Simulation summary

Compound, Symmetry, Case, Theory, Remark, Result, experimental value
Y4CaSi3O13, "P63, No. 173", -, DFT (r2SCAN), -, convex hull distance ΔE_hull 0.0 meV per atom; cohesive energy (E_coh) 6.89 eV per atom; ρ 4.45 g/cc, -
RuNdSi, "P4/nmm, No. 129", -, DFT (r2SCAN), -, L* 74; CIE a* -5; colour coordinate b* 0.00; C* 5, -
GaZnLa3Se7, "P63, No. 173", Ni atom occupying a Zn lattice site, r²SCAN+rVV10 with HSE06 band edges, -, 300 K emission peak width (FWHM) for capture of a VBM hole by the -2 charge state 0.31 eV, -
ScCu3Ga2, P63/mmc, -, DFT (r2SCAN), -, Fermi-level DOS projected onto Sc 3d orbitals (per eV per Sc atom) 0.65; Fermi-level DOS projected onto Cu 3d orbitals (per eV per Cu atom) 0.082; Fermi-level DOS projected onto Ga 4s orbitals (per eV per Ga atom) 0.029; Fermi-level DOS projected onto Ga 4p orbitals (per eV per Ga atom) 0.32, -
Ni2Ge3, "Pnma, No. 62", -, DFT (r2SCAN), "metallic, and in good metals electrons carry most of the heat", bulk-to-shear modulus ratio 1.89; vl 5.24 km/s; shear sound velocity 2.92 km/s; mean sound speed 3.25 km/s; Debye temperature TD 396 K; minimum lattice contribution to the thermal conductivity 1.0 W/mK, -
BiBa2O4, "P1, No. 1", "(10-1) surface, top layer a half-occupied layer of BiO2, then Ba", DFT (r2SCAN), -, mean surface energy γ 0.50 J m⁻²; mean tensile surface stress τ (in-plane average) 0.9 N/m, -
Tl-2212 (Tl2Cu2CaBa2O8), -, pressurized to 8 GPa, DFT (r2SCAN), -, calculated energy band gap 0.00 eV, -
BaGa2O4, P6322, holes, r²SCAN with spin–orbit coupling, "The holes are so heavy that they may hop rather than move in bands, which the calculation assumes", Seebeck coefficient α for a doping density of 1e+18/cm³ at room temperature 825 μV K⁻¹; Seebeck coefficient α for a doping density of 1e+19/cm³ at room temperature 627 μV K⁻¹; Seebeck coefficient α for a doping density of 1e+20/cm³ at room temperature 429 μV K⁻¹; Seebeck coefficient α for a doping density of 1e+21/cm³ at room temperature 233 μV K⁻¹, -
HfCuAg, I4mm, on the lattice of HfAuAg, BEEF-vdW, -, ab-plane ρ × λ 17.84 10⁻¹⁶ Ω m²; c-axis resistivity–mean free path product 43.08 10⁻¹⁶ Ω m², -
amorphous C64Si19B17 at 2.982 g/cm³, -, -, r²SCAN+rVV10, a learned potential made the glass; this method failed its lab check; its conductivities tend to be low, Allen-Feldman thermal conductivity at 600 K 1.96 W/mK, -
C8H5CuN7O2, "P-1, No. 2", -, r²SCAN+rVV10, -, volume 10.8 Å³/atom, "volume 11.48 Å³/atom (294 K, diffraction)"
Y6AuC3, P21/m, -, DFT (r2SCAN), -, volume 21.4 Å³/atom, -